First-principles data

According to r2SCAN, tetragonal CePd₂As₂ (space group I4/mmm, No. 139) has a saturation magnetization of 0.11 T and a spin polarization at the Fermi level of 11 %. When it is measured, the saturation moment per atom is 0.4 μB (tetragonal ThCr2Si2-type, single crystal, in a saturating field, 2 K, isothermal magnetisation).